[DFT-r2SCAN] Ba2Rh6SnAs (R-3): shear modulus G = 31.6 GPa, tensile modulus = 86.6 GPa, negative ratio of transverse to axial strain = 0.37, crystal density = 8.57 g/cc, K = 113 GPa, universal anisotropic index = 1.5
[DFT-r2SCAN] Co2Pr5B6 (R-3m): product of resistivity and electron mean free path along the least favourable axis = 119 ×10⁻¹⁶ Ω m²
[PET-OMat-S+D3(BJ) (machine-learned potential)] Sn3S2Se4 (Cm): cell volume per atom = 24.8 Å³ per atom
[AFQMC] rock-salt NaCl (Fm-3m), on the r2SCAN structure: cohesive energy (E_c) = 3.38 eV/atom [expt.: cohesive energy 3.2 eV per atom (single crystal, from experimental ionic cohesive energy, ionization energy and electron affinity)]
[r2SCAN+rVV10] K2ZnSiSe4 (Fddd), at 300 K: κ_ph = 0.62 W m-1 K-1, lattice thermal conductivity without isotope scattering = 0.64 W m-1 K-1, phonon thermal conductivity for a grain size of 100 nm = 0.55 W m-1 K-1, lattice component of thermal diffusivity = 0.45 mm²/s, volumetric heat capacity at constant volume = 1.38 MJ/(m³ K), anharmonic phonon line width in % of frequency (heat-capacity-weighted average) = 5.8
[r2SCAN+rVV10] BiNa2KI6 (C2): VBM-referenced center of mass of the occupied I 5p partial DOS = -0.97 eV
[r2SCAN shifted to the HSE06 gap] Lu2BaF8 (C2/m): absorption threshold for vertical transitions at α = 1 μm⁻¹ = 9.82 eV, calculated excess of the optical onset over the energy gap = 0.37 eV, absorption threshold for vertical transitions at α = 10 μm⁻¹ = 10.24 eV, direct absorption coefficient at 589 nm = 0.00 per μm, ideal solar conversion efficiency of a 0.5 micron thick PV cell without phonon-assisted absorption = 0.0 %
[r2SCAN+rVV10] MgCaBaAs2 (Cmc21): root-mean-square displacement of Ba along one axis at 0 K = 0.042 angstrom, root-mean-square displacement of Ca along one axis at 0 K = 0.052 angstrom, root-mean-square displacement of Mg along one axis at 0 K = 0.058 angstrom, root-mean-square displacement of As along one axis at 0 K = 0.044 angstrom
[DFT-r2SCAN] IrNiMg2 (Fm-3m): C11 = 174 GPa, C12 = 105 GPa, C44 = 95.6 GPa
[DFT-r2SCAN] Zr6C3ON2 (C2/m): 4d orbital population per Zr atom (occupied states) = 2.6, zirconium 4d band centre (filled states only, Fermi level at zero) = -3.98 eV, 2p orbital population per C atom (occupied states) = 3.3, carbon 2p band centre (filled states only, Fermi level at zero) = -3.55 eV, 2p orbital population per O atom (occupied states) = 5.0, oxygen 2p band centre (filled states only, Fermi level at zero) = -6.57 eV
[DFT-r2SCAN] Zr2ScCa3As6 (C2/m): Fermi-level density of states = 0.21 per eV per atom
[HSE06 + spin-orbit coupling] AgHg2BSe4 (I-4), holes: Seebeck coefficient α for a doping density of 1e+18/cm³ at 300 K = 378 uV/K, Seebeck coefficient α for a doping density of 1e+19/cm³ at 300 K = 218 uV/K, Seebeck coefficient α for a doping density of 1e+20/cm³ at 300 K = 123 uV/K, Seebeck coefficient α for a doping density of 1e+21/cm³ at 300 K = 81 uV/K
[DFT-r2SCAN] CaBiVO5 (Pbca): static dielectric constant ε_0 = 14.2
[r2SCAN with HSE06 band edges] wollastonite (CaSiO3) (P-1), O vacancy, site 2i at 0.24 0.63 0.52, in the growth that favours it most: E_form at the VBM (q = +2) = -5.08 eV, E_form at the VBM (q = +1) = -1.49 eV, E_form at the VBM (q = 0) = 1.30 eV, E_form at the VBM (q = -1) = 7.75 eV, E_form at the VBM (q = -2) = 14.91 eV
[DFT-r2SCAN] Ta2SrLiO6F (Imma): E_form = -3.24 eV/atom
[DFT-r2SCAN] LaRh5SbP2 (P4/mmm): absorption cross section per unit volume of a small sphere in water from 400 to 700 nm = 16 μm²/μm³, absorption cross section per unit volume of a small sphere in water from 700 to 1350 nm = 6.4 μm²/μm³
[DFT-r2SCAN] Pt2ReW (Pmm2), (101) facet: surface energy per unit area = 2.65 J/m2
[DFT-r2SCAN] Al4ZnFe3 (P4/mmm): optical dielectric constant (real part, 633 nm) = 6.6, imaginary part of the relative permittivity at 633 nm = 24
[DFT-r2SCAN] Zn3IrCa2Ge4 (P-4m2): CIELAB lightness = 77, color coordinate a* = 6, CIELAB b* = -1, C*_ab = 6
[r2SCAN+rVV10 shifted to the HSE06 gap] Tl2TbErSe4 (P2/m): index of refraction along b at a wavelength of 589 nm = 2.93, refractive index along the a axis at 589 nm = 2.93, RI (λ = 589 nm, ⊥ ab plane) = 3.06
[DFT-r2SCAN] Ru3UB2 (P6/mmm): shear modulus G = 143 GPa, tensile modulus = 362 GPa, negative ratio of transverse to axial strain = 0.26, crystal density = 12.1 g/cc, K = 252 GPa, universal anisotropic index = 0.09
[DFT-r2SCAN] In2Ga3As3Sb2 (R3m): calculated electronic band gap = 0.00 eV
[SCAN] hcp tantalum metal: cell volume per atom = 18.1 Å³ per atom [expt.: Ta (P-421m): volume 18.41 Å³/atom (diffraction)]
[DFT-PBEsol] FeCrV4 (P4/mmm): cell volume per atom = 12.0 Å³ per atom